Simulation summary

At the PBEsol ΔSCF, scaled to measurement level, tetragonal cesium calcium fluoride Cs<sub>2</sub>CaF<sub>4</sub> (space group I4/mmm) shows an estimated lowest 4f→5d absorption energy of Ce³⁺ of 4.03 eV. At the r2SCAN+rVV10 level, cubic LaNi<sub>2</sub>(111) on a GaSe(0001) (P-6m2) substrate shows a d<sub>min</sub> (film–substrate) of 2.31 Å and a dipole-induced potential shift at the interface of -2.28 eV. At the MACE-MPA-0 (machine-learned potential) level, monoclinic zirconium indium selenide Zr<sub>2</sub>InSe<sub>4</sub> (space group P2/m) shows a bulk modulus B of 28 GPa. According to r2SCAN+U, rhombohedral PbCr<sub>3</sub>B<sub>4</sub>O<sub>12</sub> (space group R32) has an average QTAIM atomic volume of Pb of 17.5 Å^3, an average QTAIM atomic volume of Cr of 7.6 Å^3, an average QTAIM atomic volume of B of 1.5 Å^3 and an average QTAIM atomic volume of O of 12.6 Å^3. At the DFT-r2SCAN level, ZnAl2 (space group I4/mmm) shows an electric field gradient V<sub>zz</sub> at Zn of -1.44 ×10²¹ V/m², an EFG asymmetry parameter η at the Zn site of 0.00, a Zn quadrupolar coupling magnitude of 4.24 MHz, a highest ν<sub>NQR</sub>(Zn) of 1.27 MHz, an electric field gradient V<sub>zz</sub> at Al of 0.18 ×10²¹ V/m² and an EFG asymmetry parameter η at the Al site of 0.00. According to DFT-HSE06, hexagonal Ba<sub>3</sub>PN (space group P6<sub>3</sub>/mmc) has a high-frequency dielectric constant of 8.04, a RI of 2.84, a Δn of 0.088, a reflectance in the transparent region below the gap of 0.229 and an electronic polarizability α<sub>e</sub> of 24.2 Å³ per formula unit. According to DFT-r2SCAN, rhombohedral lanthanum rhodium oxide La<sub>6</sub>RhO<sub>12</sub> (space group R-3) (evaluated at temperature T = 600 K) has a lattice thermal conductivity of 2.1 W m⁻¹ K⁻¹, a κ<sub>L</sub> (isotopically pure) of 2.1 W m⁻¹ K⁻¹, a κ<sub>lat</sub> (grain size 100 nm) of 1.7 W m⁻¹ K⁻¹, a thermal diffusivity due to phonons of 0.83 mm²/s, a volumetric heat capacity at constant volume of 2.48 MJ/(m³ K) and a mode-heat-capacity-weighted average anharmonic linewidth as a percentage of frequency of 6.3. At the DFT-r2SCAN level, Sc2TiZn6 (space group P6/mmm) shows an elastic constant C<sub>11</sub> of 207 GPa, an elastic constant C<sub>12</sub> of 50.3 GPa, an elastic constant C<sub>13</sub> of 52.0 GPa, an elastic constant C<sub>33</sub> of 131 GPa and an elastic constant C<sub>44</sub> of 59.6 GPa. According to DFT-r2SCAN, tetragonal intermetallic Pd<sub>12</sub>Cu<sub>3</sub>Al (space group P4/mmm) has a σ<sub>abs</sub>/V for a small spherical nanoparticle in water at λ = 400–700 nm of 17 μm²/μm³ and a σ<sub>abs</sub>/V for a small spherical nanoparticle in water at λ = 700–1350 nm of 3.7 μm²/μm³. At the DFT-r2SCAN level, orthorhombic lanthanum gallium germanide La<sub>2</sub>GaGe<sub>3</sub> (space group Pmm2) shows a hyperbolic bandwidth of 0.00 eV and an average interband ε₂ between 800 and 2500 nm of 47. According to DFT-r2SCAN, monoclinic intermetallic Y<sub>8</sub>Ag<sub>2</sub>Zn (space group C2/m) has a μ_0M_s of 0.026 T and a spin polarisation P(E<sub>F</sub>) of 8 %. According to a dielectric-dependent hybrid+SOC, the junction between LaYO<sub>3</sub> and Ca<sub>x</sub>Pb<sub>1−x</sub>ZrO<sub>3</sub> (x = 0.5), strained to BaSnO<sub>3</sub> (001) has a valence band offset (LaYO<sub>3</sub> relative to Ca<sub>0.5</sub>Pb<sub>0.5</sub>ZrO<sub>3</sub>) of -0.891 eV, a calculated band gap of LaYO<sub>3</sub> of 6.851 eV and a calculated band gap of Ca<sub>0.5</sub>Pb<sub>0.5</sub>ZrO<sub>3</sub> of 4.360 eV. According to PET-OMat-S (machine-learned potential), tetragonal intermetallic Nb<sub>8</sub>Ti (space group I4/mmm) (-3.6% biaxial strain parallel to (100)) has an energy relative to the unstrained structure of 28.90 meV per atom and a half-trace of the in-plane stress tensor (compression negative) of -7.662 GPa. At the DFT-r2SCAN level, orthorhombic intermetallic VFePt (space group Cmcm) shows a density of states at the Fermi energy including spin-orbit interaction of 0.63 per eV per atom and a cohesive energy E<sub>c</sub> including the spin-orbit interaction of 5.17 eV/atom. At the DFT-r2SCAN level, monoclinic C<sub>22</sub>H<sub>17</sub>N (space group C2) shows a r2SCAN E<sub>g</sub> w/o SOC of 2.95 eV. At the r2SCAN+SOC level, C4H8N16O2 (space group P-1) shows a r2SCAN+SOC band gap of 1.72 eV. According to r2SCAN+U, monoclinic sodium cobalt zirconium fluoride NaCoZr<sub>2</sub>F<sub>11</sub> (space group C2/m) has a net magnetic moment μ of 0.00 μB per atom. According to r2SCAN+U, Li2CuF4 (space group P4122) has an average QTAIM atomic volume of Li of 3.0 Å^3, an average QTAIM atomic volume of Cu of 8.8 Å^3 and an average QTAIM atomic volume of F of 14.2 Å^3. According to DFT-r2SCAN, orthorhombic intermetallic Ca<sub>2</sub>ZnAl (space group Amm2) has a bulk modulus B of 34 GPa. According to DFT-HSE06, monoclinic intermetallic Fe<sub>2</sub>CoMn<sub>3</sub> (space group P2/m) (under 12 GPa pressure) has a near-Fermi-level density of states (DOS, window half-width ≈ 0.4 eV) of 0.462 states/eV per atom and a maximum site-projected spin moment of 3.328 μB. According to DFT-r2SCAN, ErNi4Cd (space group F-43m, cubic) has a V/N of 13.8 Å³/atom. At the r2SCAN+rVV10 level, Cd2SeS (space group I-42d) (remark: without LO-TO splitting) shows a highest Γ-point phonon frequency of 282 cm-1. At the PET-OMat-S (machine-learned potential) level, orthorhombic intermetallic Ta<sub>3</sub>W<sub>2</sub>Co (space group Cmmm) shows a Voigt–Reuss–Hill shear modulus of 80.96 GPa, a VRH-averaged elastic modulus E of 216.5 GPa, a Hill-averaged Poisson ratio of 0.337, an aggregate compressional wave velocity V<sub>P</sub> of 4.475 km/s, a polycrystalline transverse sound velocity of 2.217 km/s and a Debye temperature from elastic constants of 292.3 K. In experiments on BAs (F-43m), the band gap is 1.8 eV (approximate value). According to r2SCANh, zinc-blende BAs has a calculated VBM–CBM gap of 1.84 eV. At the DFT-PBEsol level, trigonal copper palladium telluride CuPdTe<sub>2</sub> (01-12) (space group P-3m1) shows a WF of 4.81 eV. At the DFT-r2SCAN level, triclinic Bi<sub>2</sub>O<sub>5</sub>S (space group P1) shows a high-frequency dielectric constant of 5.10, an ionic dielectric constant of 28.8, a RI of 2.26, a Δn of 0.169, a reflectance in the transparent region below the gap of 0.149 and an electronic polarizability α<sub>e</sub> of 16.0 Å³ per formula unit. According to DFT-PBEsol, cubic gadolinium scandium oxide Gd<sub>3</sub>ScO (space group Pm-3m) (remark: not the ground state; without LO-TO splitting) has a highest Γ-point phonon frequency of 321 cm-1. According to DFT-r2SCAN, a random alloy of LaSc0.75Rh0.25O3 (space group Pnma) has a mean Sc–O NN distance of 2.10 Å and a mean Rh–O NN distance of 2.07 Å. According to r2SCAN, with independent particles, cubic gadolinium silicide Gd<sub>4</sub>Si<sub>3</sub> (space group I-43d) has an extinction coefficient κ of the film at a wavelength of 248 nm of 1.94 and a film refractive index at 248 nm of 1.96. At the DFT-r2SCAN level, monoclinic intermetallic Au<sub>6</sub>Zn<sub>2</sub>In (space group C2/m) shows a σ<sub>abs</sub>/V for a small spherical nanoparticle in water at λ = 400–700 nm of 17 μm²/μm³ and a σ<sub>abs</sub>/V for a small spherical nanoparticle in water at λ = 700–1350 nm of 2.7 μm²/μm³. According to r2SCAN+rVV10, triclinic Bi<sub>8</sub>Ge<sub>7</sub>TcTe<sub>20</sub> (space group P1) has a theoretical density of 7.18 g/cm³, an energy above the lowest-energy combination of other phases of 93 meV per atom and a cohesion energy of 3.05 eV/atom. At the DFT (LDA) level, tetragonal intermetallic MoIr<sub>2</sub>Al (space group P4/mmm) (at the lattice parameters of MoNi<sub>2</sub>Al) shows a near-Fermi-level density of states (DOS, window half-width ≈ 0.2 eV) of 0.299 states/eV per atom and a mean magnitude of the group velocity on the Fermi surface of 7.075 10⁵ m/s.